Calculated properties

| Compound | Space group | Theory | Result | measured |
|---|---|---|---|---|
| ScHf4Fe5 | P4/mmm | r2SCAN meta-GGA | electric field gradient Vzz at Sc -0.73 ×10²¹ V/m²; EFG asymmetry parameter η at the Sc site 0.00; abs(CQ) for Sc 3.86 MHz; max. NQR freq. (Sc) 0.828 MHz | - |
| CrMn2Rh | No. 123 | r2SCAN meta-GGA | electric field gradient Vzz at Cr 2.08 ×10²¹ V/m²; EFG asymmetry parameter η at the Cr site 0.00; abs(CQ) for Cr 7.56 MHz; max. NQR freq. (Cr) 3.78 MHz; electric field gradient Vzz at Mn 3.76 ×10²¹ V/m²; EFG asymmetry parameter η at the Mn site 0.61 | - |
| Cu4Al | No. 11 | r2SCAN meta-GGA | electric field gradient Vzz at Al 0.13 ×10²¹ V/m²; EFG asymmetry parameter η at the Al site 0.98; abs(CQ) for Al 0.459 MHz; max. NQR freq. (Al) 0.122 MHz | - |
| Ni2ZnAl2 | No. 127 | r2SCAN meta-GGA | electric field gradient Vzz at Ni 1.44 ×10²¹ V/m²; EFG asymmetry parameter η at the Ni site 0.13; abs(CQ) for Ni 5.64 MHz; max. NQR freq. (Ni) 2.83 MHz; electric field gradient Vzz at Zn 8.50 ×10²¹ V/m²; EFG asymmetry parameter η at the Zn site 0.00 | - |
| MgNi2In2 | No. 164 | r2SCAN meta-GGA | electric field gradient Vzz at Mg 2.57 ×10²¹ V/m²; EFG asymmetry parameter η at the Mg site 0.00; abs(CQ) for Mg 12.4 MHz; max. NQR freq. (Mg) 3.71 MHz; electric field gradient Vzz at Ni 0.18 ×10²¹ V/m²; EFG asymmetry parameter η at the Ni site 0.00 | - |
| Pd3Pt3Sn2 | No. 47 | r2SCAN meta-GGA | electric field gradient Vzz at Sn 0.43 ×10²¹ V/m²; EFG asymmetry parameter η at the Sn site 0.14 | - |
| BaNi4Ga6 | No. 187 | r2SCAN meta-GGA | electric field gradient Vzz at Ba -3.95 ×10²¹ V/m²; EFG asymmetry parameter η at the Ba site 0.00; abs(CQ) for Ba 22.5 MHz; max. NQR freq. (Ba) 11.3 MHz | - |
| LaCeSi3 | Cmcm | r2SCAN meta-GGA | electric field gradient Vzz at La -1.73 ×10²¹ V/m²; EFG asymmetry parameter η at the La site 0.40; abs(CQ) for La 8.63 MHz; max. NQR freq. (La) 1.82 MHz | - |
| SrSO4 (strontium sulfate) | No. 62 | r2SCAN meta-GGA | electric field gradient Vzz at Sr 2.38 ×10²¹ V/m²; EFG asymmetry parameter η at the Sr site 0.08; abs(CQ) for Sr 17.5 MHz; max. NQR freq. (Sr) 2.92 MHz; electric field gradient Vzz at S 1.53 ×10²¹ V/m²; EFG asymmetry parameter η at the S site 0.96 | field gradient asymmetry 0.7 (for Sr, by solid-state NMR, on a powder), quadrupole coupling 28.3 MHz (for Sr, for ⁸⁷Sr, by solid-state NMR, on a powder), field gradient asymmetry 0.84 (for S, give or take 0.1, by solid-state NMR) |
| CsKIrF6 | No. 149 | r2SCAN meta-GGA | electric field gradient Vzz at Cs -2.73 ×10²¹ V/m²; EFG asymmetry parameter η at the Cs site 0.00; abs(CQ) for Cs 0.226 MHz; max. NQR freq. (Cs) 0.049 MHz; electric field gradient Vzz at K 2.46 ×10²¹ V/m²; EFG asymmetry parameter η at the K site 0.00 | - |
| La3IrPd2Sn3 | No. 189 | r2SCAN meta-GGA | electric field gradient Vzz at La 6.98 ×10²¹ V/m²; abs(CQ) for La 34.8 MHz; max. NQR freq. (La) 7.43 MHz; electric field gradient Vzz at Pd 20.1 ×10²¹ V/m²; EFG asymmetry parameter η at the Pd site 0.00 | - |
| BaPuF6 | R-3m | r²SCAN+U | electric field gradient Vzz at Ba -2.16 ×10²¹ V/m²; EFG asymmetry parameter η at the Ba site 0.00; abs(CQ) for Ba 12.3 MHz; max. NQR freq. (Ba) 6.16 MHz; electric field gradient Vzz at F 4.25 ×10²¹ V/m²; EFG asymmetry parameter η at the F site 0.07 | - |
| La12MgFe6 | No. 204 | r2SCAN meta-GGA | electric field gradient Vzz at La -11.1 ×10²¹ V/m²; EFG asymmetry parameter η at the La site 0.17; abs(CQ) for La 55.3 MHz; max. NQR freq. (La) 11.8 MHz; electric field gradient Vzz at Mg -0.17 ×10²¹ V/m²; EFG asymmetry parameter η at the Mg site 0.26 | - |
| Sc5Ga2Al | I4/mcm | r2SCAN meta-GGA | electric field gradient Vzz at Ga 3.97 ×10²¹ V/m²; EFG asymmetry parameter η at the Ga site 0.78; abs(CQ) for Ga 16.4 MHz; max. NQR freq. (Ga) 9.01 MHz; electric field gradient Vzz at Al 0.51 ×10²¹ V/m²; EFG asymmetry parameter η at the Al site 0.00 | - |
| NaBiWTeO8 | No. 82 | r2SCAN meta-GGA | electric field gradient Vzz at Na -0.33 ×10²¹ V/m²; EFG asymmetry parameter η at the Na site 0.00; abs(CQ) for Na 0.819 MHz; max. NQR freq. (Na) 0.409 MHz; electric field gradient Vzz at Bi 0.066 ×10²¹ V/m²; EFG asymmetry parameter η at the Bi site 0.00 | - |
| Mn3B7O13Cl | F-43c | r²SCAN+U | electric field gradient Vzz at Mn 11.4 ×10²¹ V/m²; EFG asymmetry parameter η at the Mn site 0.00; abs(CQ) for Mn 91.0 MHz; max. NQR freq. (Mn) 27.3 MHz; electric field gradient Vzz at Cl 0.00 ×10²¹ V/m² | - |
| TlSr4Fe2O9 | Fmm2 | r²SCAN+U | electric field gradient Vzz at Tl -47.4 ×10²¹ V/m²; EFG asymmetry parameter η at the Tl site 0.53; electric field gradient Vzz at Fe 3.08 ×10²¹ V/m²; EFG asymmetry parameter η at the Fe site 0.08 | - |
| Pd3Pt2Sn2 | No. 12 | r2SCAN meta-GGA | electric field gradient Vzz at Sn 8.38 ×10²¹ V/m²; EFG asymmetry parameter η at the Sn site 0.09 | - |
| Y2Co3Al | No. 194 | r2SCAN meta-GGA | electric field gradient Vzz at Al -0.29 ×10²¹ V/m²; EFG asymmetry parameter η at the Al site 0.00; abs(CQ) for Al 1.04 MHz; max. NQR freq. (Al) 0.312 MHz | - |
| LaPd9Bi2 | No. 123 | r2SCAN meta-GGA | electric field gradient Vzz at La 1.92 ×10²¹ V/m²; EFG asymmetry parameter η at the La site 0.00; abs(CQ) for La 9.58 MHz; max. NQR freq. (La) 2.05 MHz; electric field gradient Vzz at Bi 4.00 ×10²¹ V/m²; EFG asymmetry parameter η at the Bi site 0.00 | - |
| CsLi3Ca4Br12 | No. 204 | r²SCAN+rVV10 | electric field gradient Vzz at Cs 0.00 ×10²¹ V/m²; electric field gradient Vzz at Li 0.184 ×10²¹ V/m²; EFG asymmetry parameter η at the Li site 0.07; abs(CQ) for Li 0.178 MHz; max. NQR freq. (Li) 0.089 MHz; electric field gradient Vzz at Ca 0.39 ×10²¹ V/m² | - |
| NdNi9Si2 | No. 141 | r2SCAN meta-GGA | electric field gradient Vzz at Si 2.65 ×10²¹ V/m²; EFG asymmetry parameter η at the Si site 0.04 | - |
| MgAgGa | I4mm | r2SCAN meta-GGA | electric field gradient Vzz at Ga -4.71 ×10²¹ V/m²; EFG asymmetry parameter η at the Ga site 0.00; abs(CQ) for Ga 19.5 MHz; max. NQR freq. (Ga) 9.75 MHz | - |
| Ca2MgSi2 | No. 127 | r2SCAN meta-GGA | electric field gradient Vzz at Si -2.21 ×10²¹ V/m²; EFG asymmetry parameter η at the Si site 0.24 | - |
| CrCl2F4 | No. 12 | r²SCAN+rVV10 | electric field gradient Vzz at Cr 10.2 ×10²¹ V/m²; EFG asymmetry parameter η at the Cr site 0.58; abs(CQ) for Cr 37.1 MHz; max. NQR freq. (Cr) 19.5 MHz; electric field gradient Vzz at Cl 48.1 ×10²¹ V/m²; EFG asymmetry parameter η at the Cl site 0.51 | - |
| MgIrBr6 | C2/m | r²SCAN+rVV10 | electric field gradient Vzz at Mg 0.34 ×10²¹ V/m²; EFG asymmetry parameter η at the Mg site 0.96; abs(CQ) for Mg 1.64 MHz; max. NQR freq. (Mg) 0.436 MHz | - |
| V(C4O4)(OH)·3H2O | No. 2 | r²SCAN+U+rVV10 | electric field gradient Vzz at V -6.75 ×10²¹ V/m²; EFG asymmetry parameter η at the V site 0.98; abs(CQ) for V 8.49 MHz; max. NQR freq. (V) 1.63 MHz | - |
| CaFe2NpO6 | No. 1 | r²SCAN+U | electric field gradient Vzz at Ca -1.35 ×10²¹ V/m²; EFG asymmetry parameter η at the Ca site 0.93; abs(CQ) for Ca 1.33 MHz; max. NQR freq. (Ca) 0.260 MHz | - |
| NaTl3Nb4O9(PO4)2 | Ama2 | r2SCAN meta-GGA | electric field gradient Vzz at Na 1.29 ×10²¹ V/m²; EFG asymmetry parameter η at the Na site 0.17; abs(CQ) for Na 3.23 MHz; max. NQR freq. (Na) 1.62 MHz | - |
| KTl2F3 | No. 71 | r2SCAN meta-GGA | electric field gradient Vzz at K 0.95 ×10²¹ V/m²; EFG asymmetry parameter η at the K site 0.87; abs(CQ) for K 1.38 MHz; max. NQR freq. (K) 0.772 MHz; electric field gradient Vzz at Tl -3.39 ×10²¹ V/m²; EFG asymmetry parameter η at the Tl site 0.56 | - |
| Ni5RhZn6 | No. 65 | r2SCAN meta-GGA | electric field gradient Vzz at Rh -1.66 ×10²¹ V/m²; EFG asymmetry parameter η at the Rh site 0.78 | - |
| LaTc3O12 | No. 161 | r2SCAN meta-GGA | electric field gradient Vzz at La -7.96 ×10²¹ V/m²; EFG asymmetry parameter η at the La site 0.00; abs(CQ) for La 39.7 MHz; max. NQR freq. (La) 8.50 MHz; electric field gradient Vzz at Tc 7.58 ×10²¹ V/m²; EFG asymmetry parameter η at the Tc site 0.40 | - |